Computed values

* Ca₃Sc₂NpN₆ in C2/m: r2SCAN magnetization M 0.08 μB per atom
* MoNiP in P-62m: r2SCAN magnetization M 0.00 μB per atom
* AuF₄ in Fdd2: HSE06+D3 magnetization M 0.00 μB per atom
* Ag2Ru2O7 in Fd-3m: r2SCAN magnetization M 0.15 μB per atom
* hedenbergite (CaFeSi₂O₆): vdW-DF3-opt2 magnetization M 0.40 μB per atom
* CaNb₄Pd₂ in P1̄: r2SCAN magnetization M 0.00 μB per atom
* FePd6Cu3 in P21/m: r2SCAN magnetization M 0.00 μB per atom
* rhenium ditelluride (ReTe₂) in P1̄: r2SCAN+rVV10 magnetization M 0.00 μB per atom
* Ba3GaAs in C2/m: r2SCAN+rVV10 magnetization M 0.00 μB per atom
* cervantite (antimony tetroxide): r2SCAN magnetization M 0.00 μB per atom
* Co₅Ni in P4/mmm, in the Rh₅Ni lattice: AM05 magnetization M 1.58 μB per atom
* HfFe₂ in Fd3̄m, moments aligned ↑↑↓↓: WC magnetization M 0.00 μB per atom [measured: HfFe2 (Fd-3m): saturation moment per atom 1.12 μB (4.2 K, saturation magnetization)]